Computed values

Q: What does r²SCAN give for rhombohedral LiAsP2S6 [R3]?
A: The volume is 21.8 Å³/atom.

Task: estimate the PET-OMat-S (machine-learned potential) result for Ca4SnAs [P4/mmm].
Answer: volume 32.4 Å³/atom

Task: estimate the r²SCAN result for tetragonal Li2RuSnN [P4/mmm].
Answer: volume 13.2 Å³/atom

Task: estimate the r²SCAN result for tetragonal FeAl2Ge [P42/mnm].
Answer: volume 15.5 Å³/atom

Task: estimate the MACE-MPA-0 (machine-learned potential) result for monoclinic Y3LuTe2SeS [Pm].
Answer: volume 25.6 Å³/atom

Task: estimate the r2SCAN+rVV10 result for orthorhombic CuPI5 [Pnnm].
Answer: volume 37.3 Å³/atom

Task: estimate the r²SCAN result for monoclinic Ni4Sn3Sb9 [Cm].
Answer: volume 23.9 Å³/atom

Task: estimate the r2SCAN+rVV10 result for Bi2CrS4 [Pnma].
Answer: volume 22.8 Å³/atom

Q: What does r2SCAN+rVV10 give for triclinic In5SnSb3Te [P1]?
A: The volume is 35.1 Å³/atom.

Q: What does r²SCAN give for rhombohedral Al4Zr2C5 [R-3m] ((10-10) biaxial strain, ε = +0.75%)?
A: The volume is 12.1 Å³/atom.
When unstrained Al4Zr2C5 (R3m) is measured, the volume is 11.86 Å³/atom (diffraction).

Task: estimate the r²SCAN result for LiBa4CuC2O10 [I-42m] (+1.5% uniaxial strain along [100]).
Answer: volume 14.2 Å³/atom

Task: estimate the r²SCAN result for trigonal Ag3O [P-31m].
Answer: volume 15.2 Å³/atom
When it is measured, the volume is 15.16 Å³/atom (diffraction).

Task: estimate the PET-OMAD-S+D3(BJ) (machine-learned potential) result for β-vanadium pentoxide.
Answer: volume 10.9 Å³/atom
As measured, V2O5 (Pmmn) has a volume of 12.65 Å³/atom (diffraction).

Task: estimate the r²SCAN result for tetragonal CoPd4Pt4 [I4/mmm].
Answer: volume 14.8 Å³/atom

Q: What does PBEsol give for tetragonal lead iron tantalate [P4/mmm] (remark: not the ground state)?
A: The volume is 12.5 Å³/atom.

Task: estimate the PET-OMat-S (machine-learned potential) result for rhombohedral Y7LuC3N [R3m] (at a pressure of 3 GPa).
Answer: volume 21.2 Å³/atom